- SrAs2O6 (P-31m): DFT-r2SCAN magnetic moment per atom 0.0 μB per atom
- Li2FeSiO4 (lithium iron orthosilicate) (P21, No. 4): DFT-HSE06 magnetic moment per atom 0.0 μB per atom
- CNCl (chlorocyanogen) (Pmmn, No. 59): DFT-HSE06 calculated minimum direct band gap 7.20 eV
- FePdO2 (R-3m): r²SCAN+U calculated band gap 0.0 eV
- Y6OsInSn (Immm, No. 71): DFT-r2SCAN mass per unit volume 6.21 g/cm^3, cohesive energy (E_coh) 4.77 eV/atom, density of states at the Fermi energy 0.55 per eV per atom
- BeHg3Zn2S6 (Cm, No. 8): DFT-PBEsol directionally averaged hole effective mass (harmonic mean) 0.249 m0
- rock salt strontium monosulfide (Fm-3m, No. 225), ε_biax = +0.75% in the (001) plane: HSE06@PBE calculated band gap 3.5 eV [measured: unstrained SrS (rock salt, Fm-3m): band gap 4.3 eV (indirect)]
- 3R-copper aluminum dioxide, at a pressure of 6 GPa: DFT-PBEsol volume 10 Å3/atom [measured: CuAlO2 (R-3m) at ambient pressure: volume 10.04 Å³/atom (diffraction)]
- Ta2Cr3Fe (P63/mmc, No. 194): DFT-PBEsol magnetic moment per atom 0.0 μB per atom
- Cs3AgPb9 (P-62m, No. 189): DFT-r2SCAN volume 44 Å3/atom
- BaMnCoSi2 (P4/nmm, No. 129): DFT-r2SCAN mass per unit volume 5.06 g/cm^3, cohesive energy (E_coh) 4.23 eV/atom, density of states at the Fermi energy 0.446 per eV per atom
- ThMn2P2 (I4/mmm, No. 139), NM calculation: DFT-r2SCAN formation energy per atom -0.8 eV/atom
- NiMo (Pm-3m, No. 221), fixed WMo cell: DFT-PBEsol average nearest-neighbor distance ⟨dNN⟩ 2.721 Å, average distance from the Ni site to its 8 nearest neighbors 2.721 Å
- RuZnB4 (Pmm2), neutral B vacancy (site 2 of 2), 24-atom cell: DFT (LDA) DOS within ~0.4 eV of EF 0.354 states/eV per atom
- KBe2BO3Cl2 (R32, No. 155): SevenNet-l3i5 (machine-learned potential) softest optical mode frequency at q = 0 (negative if unstable) 73.09 cm^-1
- Ca2RhAg3 (R-3m): PET-OMAD, quasi-harmonic to first order (on a structure that the potential relaxed and DFT didn't) average linear thermal expansion coefficient at 300 K (machine-learning potential) 15.2 ×10⁻⁶ K⁻¹, mean Grüneisen constant at 300 K using a machine-learned force field 1.81, αa(300 K) from a machine-learned interatomic potential 19.8 ×10⁻⁶ K⁻¹, MLIP-predicted axial thermal expansion coefficient αb at 300 K 19.8 ×10⁻⁶ K⁻¹, MLIP-predicted c-axis CTE at 300 K 5.8 ×10⁻⁶ K⁻¹
- VW3 (Fm-3m, No. 225): DFT-r2SCAN DOS within ~0.4 eV of EF 0.421 states/eV per atom
- Na3Sn3BiSb2 (P63mc, No. 186): DFT-r2SCAN calculated band gap 0.0 eV
- EuNi2B6 (Cmmm, No. 65): DFT-PBE K0 196 GPa
- Sr2AlNbO6 (strontium aluminum niobate) (Fm-3m, No. 225): r²SCAN+rVV10 maximum eigenvalue of the hole effective-mass tensor 1.76 m0, separation ΔE between the top valence band and the next lower band at the hole band edge 0.00 eV, closest approach in energy of the next band to the lowest conduction band in the vicinity of the CBM 0.00 eV, minimum energy spacing between the highest and second-highest valence bands near the band edge 0.00 eV, energy separation between the CBM and the opposite-spin conduction band edge 0.00 eV, depth of the highest opposite-spin valence state below the valence band maximum 0.00 eV
- ScPd6Be (P4/mmm, No. 123): DFT-r2SCAN formation energy per atom -0.5 eV/atom
- rock salt NaCl, ε_biax = +0.75% in the (001) plane: DFT-HSE06 calculated band gap 6.6 eV [measured: unstrained NaCl (Fm-3m): band gap 9.0 eV (approximate, optical absorption)]
- YCo5 (Imma, No. 74): DFT-r2SCAN largest atomic magnetic moment 1.86 Bohr magnetons, saturation magnetization 1.11 T, absolute value of the spin polarization at EF 61 %, energetic preference for ferromagnetism over the lowest-lying alternative ordering 84 meV per magnetic atom [measured: YCo5 (CaCu5 type, P6/mmm): ordered moment 1.72 μB (for Co, 3g site, neutron diffraction), saturation magnetisation 1.06 T (298 K, spontaneous polarisation Js)]
- HfTaRe2 (Fm-3m): phonons alone in r²SCAN, at 300 K electron MFP at 300 K from r²SCAN 16.2 nm
- zinc blende gallium monophosphide (F-43m, No. 216), ε_biax = -1.6% in the (001) plane: PET-OMAD-S (machine-learned potential) volume 20 Å3/atom [measured: unstrained GaP (F-43m): volume 20.24 Å³/atom (diffraction)]
- wurtzite aluminium nitride, at a pressure of 4.5 GPa: DFT-PBE calculated min. direct gap 4.191 eV [measured: AlN (2H, P63mc) at ambient pressure: band gap 6.2 eV (direct)]
- Sc4Ru7Si6 (Im-3m): DFT-r2SCAN volume 15 Å3/atom
- K2Ni(SeO3)2 (R-3m, No. 166): DFT-r2SCAN mass per unit volume 4.05 g/cm^3, formation energy ΔEcp relative to the most competing phases -14 meV atom⁻¹, cohesive energy (E_coh) 3.95 eV/atom
- KScTe2 (R-3m, No. 166), gap: own, wavelength: 589, thickness: 500: r²SCAN+rVV10 with independent particles and r²SCAN+rVV10's gap electronic contribution to the relative permittivity at the independent-particle level 7.85
- LiPt2 (Fd-3m, No. 227): WC DOS within ~0.2 eV of EF 0.367 states/eV per atom
- AgNiF3 (I4/mcm, No. 140): DFT-r2SCAN mass per unit volume 6.19 g/cm^3, formation energy ΔEcp relative to the most competing phases -9 meV atom⁻¹, cohesive energy (E_coh) 3.87 eV/atom
- L21 ZrNi2Al: DFT-r2SCAN DOS within ~0.2 eV of EF 0.769 states/eV per atom, average band velocity magnitude at EF 3.660 10⁵ m/s